{"compound": "P63/mmc Pt2B(10-10) on Cm ScAl3N4(010) [wurtzite (11-20)]", "method": "r2SCAN+rVV10", "shortest distance across the interface [Å]": 1.43, "interface dipole barrier [eV]": 2.14}
{"compound": "BaAg2Sn3", "space_group": "P6/mmm", "method": "MS-PBEl", "enthalpy of formation [eV per atom]": -0.35}
{"compound": "TlCdMgEu", "space_group": "No. 216", "method": "DFT (r2SCAN)", "real dielectric function ε1(633 nm)": -15, "imaginary part of the relative permittivity at 633 nm": 16}
{"compound": "SnIrRhHf", "space_group": "No. 119", "method": "DFT (r2SCAN)", "Bader partial charge averaged over Hf sites [e]": 1.74, "Bader partial charge averaged over Rh sites [e]": -0.82, "Bader partial charge averaged over Ir sites [e]": -1.39, "Bader partial charge averaged over Sn sites [e]": 0.47}
{"compound": "SnP2Se6", "space_group": "R3", "method": "PBEsol, with HSE06's band energies", "momentum scattering time of holes [fs]": 13, "mobility of holes along the most favourable axis, computed using full matrix elements [cm²/(V s)]": 34, "thermopower magnitude at a hole density of 10¹⁸ cm⁻³ from the same model [μV K⁻¹]": 580, "hole DOS effective mass from the HSE06 band structure [m0]": 3.02, "product of the hole mobility and the 3/2 power of the relative DOS effective mass [cm²/(V s)]": 120, "hole mobility perpendicular to the c axis in a tetragonal, trigonal or hexagonal crystal [cm²/(V s)]": 34}
{"compound": "AuMg₂LaGe", "space_group": "No. 107", "method": "DFT (r2SCAN)", "Ge 4s electron count per atom (filled states)": 1.5, "EF-referenced center of mass of the occupied Ge 4s partial DOS [eV]": -8.45, "Ge 4p electron count per atom (filled states)": 3.7, "EF-referenced center of mass of the occupied Ge 4p partial DOS [eV]": -2.21}
{"compound": "PtRh₄La₂Ge₃", "space_group": "No. 115", "method": "DFT (r2SCAN)", "CIELAB lightness L*": 77, "CIELAB a*": 1, "colour coordinate b*": 6, "CIELAB chroma C*": 6}
{"compound": "FeMg₂O₃", "space_group": "No. 8", "method": "r2SCAN+U", "conduction-band effective mass [m0]": 1.00}
{"compound": "Ir₂Ac₄Se", "space_group": "No. 166", "method": "r2SCAN+rVV10", "−ε1/ε2 at 633 nm": 0.18, "solar absorptivity of the opaque material [%]": 51, "visible light transmittance of a 10 nm film [%]": 46, "spectral extent of optical hyperbolicity [eV]": 0.00, "mean imaginary part of the interband dielectric function from 800 to 2500 nm": 33}
{"compound": "MgBi₂Te₄", "space_group": "No. 166", "system": "conduction electrons", "method": "r2SCAN with spin–orbit coupling", "remark": "The undoped crystal's own electrons and holes change the coefficient by 10 μV/K or more up to 10¹⁸ per cm³ at 300 K, up to 10¹⁹ at 600 K and up to 10¹⁹ at 900 K, and the second set's often at heavier doping and lower temperature too. Those values hang on the gap, and on giving electrons and holes the same relaxation time. r2SCAN usually makes a gap too narrow. HSE06 gives these bands a gap of 0.16 eV", "thermopower at 300 K for a doping level of 1e+18 cm⁻³ [μV K⁻¹]": -204, "thermopower at 300 K for a doping level of 1e+19 cm⁻³ [μV K⁻¹]": -96, "thermopower at 300 K for a doping level of 1e+20 cm⁻³ [μV K⁻¹]": -41}
{"compound": "Cr₄NbTi", "space_group": "No. 216", "method": "DFT (LDA)", "volume per atom [A^3/atom]": 12.9}
{"compound": "Y₂O₆S", "space_group": "No. 15", "method": "DFT (r2SCAN)", "mass-specific isochoric heat capacity at 298 K [J g⁻¹ K⁻¹]": 0.510}
{"compound": "Fe₂SrO₄", "space_group": "No. 4", "system": "temperature: 300", "method": "Boltzmann equation in the hybrid HSE06", "remark": "without scattering by spins", "orientationally averaged κph at T = 300 K from the BTE with HSE06 force constants [W/mK]": 1.64, "lattice thermal conductivity along the least conductive direction at 300 K (BTE, HSE06) [W/mK]": 1.47, "highest-to-lowest directional ratio of lattice thermal conductivity κl at 300 K obtained by solving the BTE with HSE06": 1.26}
{"compound": "WN(0001) [P6̄m2] on YScO₃(110) [Pnma]", "method": "r2SCAN+rVV10", "shortest distance across the interface [Å]": 1.84, "interface dipole barrier [eV]": 3.34}
{"compound": "SnGa₃V₁₂", "space_group": "No. 47", "method": "DFT (r2SCAN)", "V 3d electron count per atom (filled states)": 4.0, "EF-referenced center of mass of the occupied V 3d partial DOS [eV]": -1.53, "Ga 4s electron count per atom (filled states)": 1.2, "EF-referenced center of mass of the occupied Ga 4s partial DOS [eV]": -7.26, "Ga 4p electron count per atom (filled states)": 2.8, "EF-referenced center of mass of the occupied Ga 4p partial DOS [eV]": -2.84}
{"compound": "NaCl-type InP", "experiment": "InP (zinc blende (B3), F-43m): highest zone-centre phonon 306.9 cm⁻¹ (confocal micro-Raman)", "method": "DFT (PBEsol)", "remark": "without LO-TO splitting", "ω_max(Γ) [1/cm]": 171}
{"compound": "CuAg₄I₅", "space_group": "No. 2", "method": "DD-r2SCANH with spin-orbit coupling", "energy by which the lowest direct gap exceeds the band gap with the DD-r2SCANH functional [eV]": 0.00}
{"compound": "CrZrNbO6", "space_group": "P42nm", "method": "r2SCAN+U", "Cr 3d electron count per atom (filled states)": 4.0, "occupied Cr 3d band centre relative to the VBM [eV]": -2.06, "Zr 4d electron count per atom (filled states)": 1.7, "occupied Zr 4d band centre relative to the VBM [eV]": -3.96, "Nb 4d electron count per atom (filled states)": 2.5, "occupied Nb 4d band centre relative to the VBM [eV]": -4.45}
{"compound": "Zn₃NiHf₄", "space_group": "No. 123", "method": "DFT (r2SCAN)", "DOS at EF with SOC [per eV per atom]": 0.51, "spin-orbit-corrected cohesive energy E_coh [eV per atom]": 4.39}
{"compound": "Ga₃CoSc", "space_group": "No. 221", "method": "r2SCAN, from the Fermi surface", "average plasma frequency ωp [eV]": 2.54}
{"compound": "V₆C₅(0001) [P3₁12] on ZnTe(111)B [F4̄3m]", "method": "r2SCAN+rVV10", "shortest distance across the interface [Å]": 2.01, "interface dipole barrier [eV]": 0.93}
{"compound": "Zn₂Pd₅Ca₂Sb", "space_group": "No. 127", "method": "DFT (r2SCAN)", "volume-specific absorption cross-section σ_abs/V of a small sphere in H₂O (400–700 nm) [μm²/μm³]": 19, "volume-specific absorption cross-section σ_abs/V of a small sphere in H₂O (700–1350 nm) [μm²/μm³]": 4.1}
{"compound": "Mn3CrTe8", "space_group": "R-3m", "method": "r2SCAN+rVV10", "logarithmic volume derivative of the magnetic moment": 0.45, "modulus of hydrostatic compression [GPa]": 27.8}
{"compound": "ordered Ga₀.₂₅Al₀.₇₅P", "space_group": "No. 156", "method": "r2SCAN+rVV10", "net magnetization [μB per atom]": 0.00}